DFT (r2SCAN) gives CdNa$_2$S$_4$U (P2/m) a theoretical least direct gap of 0.71 eV. DFT (r2SCAN) gives a random alloy of Mn3Ag0.5Cu0.5N (Pm-3m) a formation energy of -0.32 eV per atom. DFT (r2SCAN) gives Hf$_7$O$_{16}$Pb(111) (P1) (remark: may be polar) a surface energy of 1.41 J/m². r2SCAN+rVV10 predicts that Br$_2$Si (C2/c) has a nearest neighbours (Si–Br) of 2.21 Å. PET-MAD, Reuss's bound at 300 K, on a structure that the potential relaxed and DFT didn't gives scheelite-type MoO$_4$Pb a bulk modulus of 65 GPa. Experiment gives it a bulk modulus of 67 GPa (scheelite, high-pressure powder x-ray diffraction). r2SCAN+rVV10 gives Cr23C6 (Fm-3m) a cohesive energy of 4.50 eV per atom. Measurements on it find a cohesive energy of 5.02 eV per atom (cubic, atomization energy from thermochemical data at 298 K). DFT (r2SCAN) gives H$_2$INa$_3$ (Immm) a theoretical band gap of 4.16 eV. DFT (r2SCAN) gives Al5P4Sb (R3m) (on the lattice of Al5As4Sb) a mean distance to the nearest neighbour of 2.457 Å and a mean distance from the P site to its 4 nearest neighbours of 2.471 Å. DFT (r2SCAN) gives BaCs$_2$I$_4$ (R$\bar{3}$) a density of 4.01 g/cm³, an energy above competing phases of 33 meV/atom and a cohesive energy of 3.10 eV/atom. Experimentally, BaCs2I4 (phase not stated) has a density of 4.5 g/cm³ (Eu-doped). SevenNet-0 (machine-learned potential) predicts that Co2NiAl3 (P3m1) has a volume of 13.6 Å³ per atom. r2SCAN+SOC gives CsCuSe$_3$Zr (Cmcm) (remark: The undoped crystal's own electrons and holes change the coefficient by 10 μV/K or more up to 10¹⁹ per cm³ at 600 K and up to 10¹⁹ at 900 K, and the second set's often at heavier doping and lower temperature too. Those values hang on the gap, and on giving electrons and holes the same relaxation time. r2SCAN usually makes a gap too narrow. HSE06 gives these bands a gap of 0.95 eV) a undoped conductivity over relaxation time (a, 300 K) of 0.00081 ×10¹⁸ per Ω m s, a undoped conductivity over relaxation time (a, 600 K) of 0.24 ×10¹⁸ per Ω m s, a undoped conductivity over relaxation time (a, 900 K) of 1.9 ×10¹⁸ per Ω m s, a undoped conductivity over relaxation time (b, 300 K) of 2.6e-05 ×10¹⁸ per Ω m s, a undoped conductivity over relaxation time (b, 600 K) of 0.0042 ×10¹⁸ per Ω m s and a undoped conductivity over relaxation time (b, 900 K) of 0.023 ×10¹⁸ per Ω m s. r2SCAN+rVV10 gives a-Ga$_{0.4}$Sn$_{0.4}$In$_{0.2}$O$_{1.7}$ (remark: a learned potential made the glass) a mean Born charge (Ga) of 3.05 e, a mean Born charge (In) of 3.34 e, a mean Born charge (O) of -2.07 e and a mean Born charge (Sn) of 4.08 e. DFT (r2SCAN) predicts that Y4SnAsS2 (P2/m, monoclinic) (in the Y4SnSbS2 lattice) has a bulk modulus of 61 GPa. r2SCAN+rVV10 gives amorphous Si66B29Al5 oxide (remark: a learned potential made the glass) a density of 2.149 g/cm³, a Young's modulus of 49.155 GPa, a mean coordination of the cations of 3.711, a mean bond length of 1.564 Å and a formation energy of -2.867 eV/atom. r2SCAN+rVV10 predicts that Rb4La3YS8 (R-3m) (at 600 K) has a lattice thermal conductivity of 1.4 W/(m K), an isotopically pure lattice thermal conductivity of 1.4 W/(m K), a lattice thermal conductivity in 100 nm grains of 1.1 W/(m K), a lattice thermal diffusivity of 1.0 mm²/s, an isochoric heat capacity of 1.38 MJ/(m³ K) and a heat capacity weighted anharmonic linewidth percent of frequency of 4.5. r2SCAN+SOC gives electrons as charge carriers in ilmenite-type O$_3$SnZn a Seebeck coefficient at 900 K (doping 1e+18 per cm³) of -448 μV/K, a Seebeck coefficient at 900 K (doping 1e+19 per cm³) of -254 μV/K and a Seebeck coefficient at 900 K (doping 1e+20 per cm³) of -96 μV/K. DFT-LDA gives TaMo3 (Immm) a density of states within about 0.2 eV of the Fermi level of 0.479 states/eV per atom and a mean Fermi velocity of 7.367 10⁵ m/s. PET-OMat-S (machine-learned potential) gives B$_2$NbTaW$_2$ (Pm) a volume of 13.8 Å³ per atom. PET-OMat-S (machine-learned potential) predicts that F$_6$TiY (Fm$\bar{3}$m) ((110) biaxial strain, ε = +1%) has a volume of 18.3 Å³ per atom. r2SCAN+SOC predicts that Mn2RuIr (P4/mmm) has an orbital moments (spins along c, Mn) of 0.030 μB and an orbital moments (spins along a, Mn) of 0.045 μB. DFT (r2SCAN) gives Rh$_3$Sb (Pm$\bar{3}$m) a volume of 15.1 Å³ per atom. r2SCAN+rVV10 gives Cl$_8$Na$_6$Tl (Fm$\bar{3}$m) a theoretical least direct gap of 0.44 eV and a theoretical band gap with spin-orbit coupling of 0.13 eV. r2SCAN+rVV10 gives ferroelectric orthorhombic HfO$_2$(110) on a RuAl(110) substrate (remark: an idealized interface; this method failed its lab check) an inverse interface capacitance with relaxed ions of 0.5 m²/F and an added equivalent oxide thickness with relaxed ions of 0.2 Å. the study of a defect (r2SCAN+rVV10, against HSE06's band edges) gives a Te monovacancy (V$_{\mathrm{Te}}$) in Bi$_2$Sr$_9$Te$_6$ (P2$_1$/c) a defect's formation energy in mid-gap, under the growth that favours it of 0.47 eV. hybrid DFT (HSE06) predicts that O$_{12}$Rb$_2$Sb$_2$UW (Pmc2$_1$) has a bulk modulus in HSE06 of 91 GPa, a shear modulus in HSE06 of 59 GPa and a Young's modulus in HSE06 of 145 GPa. DFT (r2SCAN) gives CoNi2Pt (I4/mmm) a mean interband ε2 from 800 to 2500 nm of 40. DFT (r2SCAN) gives B$_6$O$_{11}$Sr$_2$ (P$\bar{1}$) an electronic permittivity of 2.45. r2SCAN0 gives GeSSnTe (Pm) (uniaxial strain ε = +3% along [010]) a theoretical band gap of 1.54 eV. SevenNet-0 (machine-learned potential) predicts that CLu$_4$Se$_3$ (Cmmm) has a formation energy of -1.49 eV per atom. HSE06+SOC predicts that mobile holes (h⁺) in FO$_2$Sb (Cc) (remark: The holes are so heavy that they may hop rather than move in bands, which the calculation assumes) has a highest power factor over relaxation time (300 K) of 17 ×10¹⁰ W/(m K² s), a highest power factor over relaxation time (600 K) of 21 ×10¹⁰ W/(m K² s) and a highest power factor over relaxation time (900 K) of 20 ×10¹⁰ W/(m K² s). DFT (r2SCAN) predicts that Ca$_2$GePd$_6$ (P$\bar{3}$m1) has a field gradient Vzz (Ca) of 0.40 ×10²¹ V/m², a field gradient's asymmetry (Ca) of 0.00, a quadrupole coupling size (Ca) of 0.396 MHz, a highest NQR line (Ca) of 0.085 MHz, a field gradient Vzz (Pd) of -8.53 ×10²¹ V/m² and a field gradient's asymmetry (Pd) of 0.32. DFT (r2SCAN) predicts that In$_2$SeSn (I$\bar{4}$2d) has a density of 5.35 g/cm³, a cohesive energy of 2.95 eV/atom and a states at Fermi level of 0.00 per eV per atom.